DFT-PBE run on hexagonal Sc3In (P63/mmc) finished: spin moment of Sc = 0.34 μB; vs observed: ordered moment 0.066 μB (for Sc, magnetisation)